Computed values

| formula | symmetry | theory | remark | result | expt. |
|---|---|---|---|---|---|
| InOTi | Pmmn, orthorhombic | r²SCAN | - | maximum atomic magnetic moment μ_max 0.48 Bohr magnetons; magnetization 0.00 T; unsigned degree of spin polarisation at EF 0.00 %; magnetic energy difference ΔE = E_other − EFM (lowest-energy other order) -43 meV per magnetic atom | - |
| AuO₆Ru₂Y | Aea2, orthorhombic | r²SCAN | - | maximum atomic magnetic moment μ_max 1.10 Bohr magnetons; magnetization 0.00 T; unsigned degree of spin polarisation at EF 0.00 %; magnetic energy difference ΔE = E_other − EFM (lowest-energy other order) -132 meV per magnetic atom | - |
| O₆TiVZr | P2₁2₁2₁, orthorhombic | r²SCAN+U | - | maximum atomic magnetic moment μ_max 0.76 Bohr magnetons; magnetization 0.12 T; magnetic energy difference ΔE = E_other − EFM (lowest-energy other order) 0.8 meV per magnetic atom | - |
| Ga₇Mo₈O₃₂V | Fmm2, orthorhombic | r²SCAN+U | the magnetic order is undecided | maximum atomic magnetic moment μ_max 1.42 Bohr magnetons; magnetization 0.09 T; magnetic energy difference ΔE = E_other − EFM (lowest-energy other order) -8 meV per magnetic atom | - |
| Zn7Pd(O2)8 | R-3 | r²SCAN | - | maximum atomic magnetic moment μ_max 1.23 Bohr magnetons; magnetization 0.00 T; magnetic energy difference ΔE = E_other − EFM (lowest-energy other order) -2 meV per magnetic atom | - |
| β-manganese(IV) oxide | P4₂/mnm, tetragonal | r²SCAN | - | maximum atomic magnetic moment μ_max 2.39 Bohr magnetons; magnetization 0.00 T; magnetic energy difference ΔE = E_other − EFM (lowest-energy other order) -59 meV per magnetic atom | ordered moment = 2.34 μB (for Mn) |
| Al₂CeZn₂ | I4/mmm, tetragonal | r²SCAN | the magnetic order is undecided | maximum atomic magnetic moment μ_max 0.95 Bohr magnetons; magnetization 0.00 T; unsigned degree of spin polarisation at EF 0.00 %; magnetic energy difference ΔE = E_other − EFM (lowest-energy other order) -3 meV per magnetic atom | - |
| Au₃P₃Ru | P2₁/m, monoclinic | r²SCAN+rVV10 | - | maximum atomic magnetic moment μ_max 0.41 Bohr magnetons; magnetization 0.00 T; unsigned degree of spin polarisation at EF 0.00 % | - |
| CrHf₇N₁₆Sr₈ | C2/m, monoclinic | r²SCANh | the magnetic order is undecided | maximum atomic magnetic moment μ_max 2.29 Bohr magnetons; magnetization 0.06 T; magnetic energy difference ΔE = E_other − EFM (lowest-energy other order) -4 meV per magnetic atom | - |